Calculations on tetragonal rutile SnO2 (pressure: 6 GPa) with GGA-PBEsol yield a lowest zone-center optical phonon frequency (negative if imaginary) of 72.66 cm^-1, a mean linear expansion coefficient α at 300 K of 2.258 10⁻⁶/K, a CTE perpendicular to c at 300 K of 1.556 10⁻⁶/K, a linear thermal expansivity along c at 300 K of 3.661 10⁻⁶/K, a Grüneisen constant γ at 300 K of 0.570 and a heat capacity C_p at 300 K of 55.44 J/(mol K). In experiments on SnO2 (P42/mnm) at ambient pressure, the linear thermal expansion coefficient is 4 10⁻⁶/K (in the basal plane, 295 K), the linear thermal expansion coefficient is 3.7 10⁻⁶/K (along c, 295 K), the Grüneisen parameter is 0.88 and the heat capacity is 52.59 J/(mol K) (298.15 K, evaluated compilation). In experiments on SnO2 (tetragonal, P42/mnm) at ambient pressure, the linear thermal expansion coefficient is 4 10⁻⁶/K. Calculations on rhombohedral Ba3Lu2Hf3O12 (R3, No. 146) with r2SCAN, harmonic yield an upper bound over lower bound of the lowest forbidden phonon frequency range (DFT-r2SCAN, 1 if there is none) of 1.02, a zero-point vibrational energy (ZPVE) from the r2SCAN meta-GGA of 53.8 meV per atom and a vibrational contribution to the entropy at 298 K using the r²SCAN functional of 490 J/(mol K). With PBEsol, harmonic, at constant volume, we obtain for tetragonal SrPt3P (P4mm, No. 99) a constant-volume heat capacity at 298 K (PBEsol, harmonic approximation) of 117.5 J/(mol K). Calculations on rhombohedral ordered Al0.5Ga0.5N (R-3m, No. 166) with GGA-PBEsol yield an entropy S at T = 298.15 K of 29.42 J/(mol K). Calculations on orthorhombic MoPt2 (Immm, No. 71) with GGA-PBEsol yield a lowest zone-center optical phonon frequency (negative if imaginary) of 110.8 cm^-1, a mean linear expansion coefficient α at 300 K of 7.582 10⁻⁶/K, a Grüneisen constant γ at 300 K of 2.587, a heat capacity C_p at 300 K of 73.98 J/(mol K) and an entropy S at T = 298.15 K of 105.57 J/(mol K). With PBEsol, harmonic, at constant volume, we obtain for hexagonal CsZnSb (P63/mmc, No. 194) (element: Cs) a constant-volume heat capacity at 298 K (PBEsol, harmonic approximation) of 73.2 J/(mol K). Calculations on HoTiO3 (Pnma) (element: O) with r2SCAN, harmonic yield an upper bound over lower bound of the lowest forbidden phonon frequency range (DFT-r2SCAN, 1 if there is none) of 1, a zero-point vibrational energy (ZPVE) from the r2SCAN meta-GGA of 61.1 meV per atom, a vibrational contribution to the entropy at 298 K using the r²SCAN functional of 100.5 J/(mol K), a centroid of the r2SCAN partial phonon DOS of O of 406 cm^-1, an average force constant of the O atoms from the r2SCAN meta-GGA of 168 N/m and a one-dimensional root-mean-square displacement of oxygen at 0 K from r2SCAN of 0.0547 angstrom. With PET-OMAD-S (machine-learned potential), we obtain for rhombohedral KO3Nb (R3m) a lowest zone-center optical phonon frequency (negative if imaginary) of 174.3 cm^-1, a mean linear expansion coefficient α at 300 K of 2.858 10⁻⁶/K, a CTE perpendicular to c at 300 K of 3.837 10⁻⁶/K, a linear thermal expansivity along c at 300 K of 0.901 10⁻⁶/K, a Grüneisen constant γ at 300 K of 0.403 and a heat capacity C_p at 300 K of 101.40 J/(mol K). Experiment gives KO3Nb (orthorhombic, Amm2) a linear thermal expansion coefficient of 5 10⁻⁶/K (293 to 473 K, mean linear, averaged over directions). Experiment gives KO3Nb (phase not stated) a linear thermal expansion coefficient of 6 10⁻⁶/K (273 to 473 K, mean linear coefficient). With r2SCAN, harmonic, we obtain for monoclinic Li4SiO4 (Cm, No. 8) an upper bound over lower bound of the lowest forbidden phonon frequency range (DFT-r2SCAN, 1 if there is none) of 1.23, a zero-point vibrational energy (ZPVE) from the r2SCAN meta-GGA of 87.9 meV per atom and a vibrational contribution to the entropy at 298 K using the r²SCAN functional of 115.2 J/(mol K). When Li4SiO4 (P21/m) is measured, the standard entropy is 29 cal/(mol K) (298 K). Calculations on rock-salt MgS (Fm-3m) (at 15 GPa) with PET-OMAD-S (machine-learned potential) yield a mean linear expansion coefficient α at 300 K of 4.606 10⁻⁶/K, a Grüneisen constant γ at 300 K of 0.903, a heat capacity C_p at 300 K of 42.54 J/(mol K) and an entropy S at T = 298.15 K of 41.10 J/(mol K). In experiments on MgS (Fm-3m) at ambient pressure, the heat capacity is 45.6 J/(mol K) (298 K) and the standard entropy is 50.33 J/(mol K) (298.15 K). In experiments on MgS (cubic, Fm-3m) at ambient pressure, the linear thermal expansion coefficient is 14.6 10⁻⁶/K. Calculations on hexagonal NaEr2Hg6 (P6/mmm, No. 191) with PBEsol, quasi-harmonic to first order, at constant pressure, with the electrons' part, if any yield an isobaric heat capacity C_p at 300 K (PBEsol) of 238.5 J/(mol K). Calculations on hexagonal BaAu2 (P6/mmm, No. 191) with PBEsol, quasi-harmonic to first order, at constant pressure, with the electrons' part, if any yield an isobaric heat capacity C_p at 300 K (PBEsol) of 75.9 J/(mol K). Calculations on rhombohedral Ba3Ho2O6 (R-3c, No. 167) with r2SCAN, harmonic, at constant volume yield a r²SCAN-calculated harmonic lattice heat capacity C_v at 298 K of 241 J/(mol K). With PBEsol, harmonic, we obtain for HoTaB4 (P6/mmm) a PBEsol highest phonon frequency ω_max of 810 cm^-1, a PBEsol frequency of the most unstable phonon mode (negative, or 0 if no mode is unstable) of 0 cm^-1, a PBEsol frequency of the lowest zone-center optical mode (imaginary given as negative) of 146 cm^-1 and a constant-volume heat capacity at 298 K (PBEsol, harmonic approximation) of 97.8 J/(mol K). With PBEsol, harmonic, we obtain for NiAs-type BaO a PBEsol first phonon gap edge ratio (upper/lower, 1 if gapless) of 1, a PBEsol zero-point energy of 32.3 meV per atom and a PBEsol vibrational entropy S_vib at 298 K of 68.2 J/(mol K). When BaO (phase not stated) is measured, the standard entropy is 16.8 cal/(mol K) (298 K, nonstoichiometric phase). With harmonic phonons (r2SCAN+U, with PBEsol+U's Born charges), we obtain for LiNi2O4 (Imma) a mean phonon wavenumber at the r²SCAN+U level of 444 cm^-1, a maximum phonon frequency (r2SCAN+U) of 700 cm^-1, a r2SCAN+U ZPE of 82.6 meV per atom and a r2SCAN+U harmonic constant-volume heat capacity at 298 K of 119.0 J/(mol K).